Researchers measured ZrSe2Cl12 (Fdd2, Z = 8, diffraction) and found that its unit cell volume is 3271 Å³.
Researchers measured CsPbF3 (Pm-3m, 5 atoms per cell, diffraction) and found that its unit cell volume is 108.9 Å³.
Researchers measured NiAl2O4 (Fd-3m, 56 atoms per cell) and found that its unit cell volume is 517.8 Å³.
When In2Te5 (C2/c, Z = 12, diffraction) is measured, the unit cell volume is 2956 Å³.
When C4H8PONCl4 (P21/c, Z = 4, 298 K, diffraction) is measured, the unit cell volume is 991.3 Å³.
Researchers measured ErMgSn (I4/mmm, Z = 4, powder X-ray diffraction) and found that its unit cell volume is 297 Å³.
When Co2SiO4 (γ (spinel), Fd-3m, Z = 8, 300 K, X-ray diffraction) is measured, the unit cell volume is 539 Å³.
Researchers measured CrCuO2 (P63/mmc, Z = 2, diffraction) and found that its unit cell volume is 87.32 Å³.
When ErNiGe2 (Immm, 32 atoms per cell, single crystal, 295 K, single-crystal X-ray diffraction) is measured, the unit cell volume is 545.9 Å³.
When YbS (Fm-3m, 8 atoms per cell, polycrystal, 300 K, X-ray diffraction) is measured, the unit cell volume is 184.7 Å³.
When Ge (diamond cubic, Fd-3m, 8 atoms per cell, high purity) is measured, the unit cell volume is 181.1 Å³.
When CoS (NiAs type, P63/mmc, Z = 2) is measured, the unit cell volume is 51.14 Å³.
Researchers measured MgSiH12O6F6 (P21/c, 52 atoms per cell, diffraction) and found that its unit cell volume is 536.4 Å³.
Researchers measured BN (cubic, F-43m, 8 atoms per cell) and found that its unit cell volume is 47.44 Å³.
Researchers measured LuInRh (Pnma, 12 atoms per cell, diffraction) and found that its unit cell volume is 241.9 Å³.
Researchers measured Ba5Ta4O15 (P-3m1, 24 atoms per cell, 298 K, diffraction) and found that its unit cell volume is 343.1 Å³.